Simulation summary

scandium aluminum nitride ScAlN2 [P3m1] by PBEsol → GH 62.40 GPa, isotropic Young's modulus in the Voigt–Reuss–Hill (VRH) scheme 165.9 GPa, c11 271.6 GPa, c12 126.5 GPa, c13 133.0 GPa
alpha-Mg3Bi2 [P-3m1] by PET-OMAD-S (machine-learned potential) → bulk elastic modulus 39 GPa [expt.: bulk modulus = 37 GPa (trigonal CaAl2Si2-type, 300 K, equation of state fit to powder XRD)]
C49 TiSi2 [Cmcm], (001) surface, 5.3 Å film by PBEsol → average nearest-neighbor distance 2.475 Å, vertical distance between the film's topmost and bottommost nuclei 3.744 Å, shortest interatomic distance d_min 2.372 Å
cobalt iridium selenide CoIr2Se4 [Fd-3m] by r2SCAN+rVV10 → mass per unit volume 9.14 g/cm3, energy relative to competing phases 30 meV per atom, cohesive energy 4.75 eV per atom
BN [F-43m], uniaxially strained by +2.4% along [110] by LDA → computed Eg 4.06 eV [expt.: unstrained BN (cubic, F-43m): band gap = 6.0 eV (uncertainty 0.5 eV, X-ray emission spectra)]
nickel copper cadmium nitride Ni2CuCdN [P4/mmm] by r2SCAN → volume 11.4 Å^3/atom
Cu3Au-type PtCu3, 9 GPa by MEAM (force field) → volume 12.1 Å^3/atom
Ti4InB4C [R3m] by r2SCAN → formation energy -0.92 eV per atom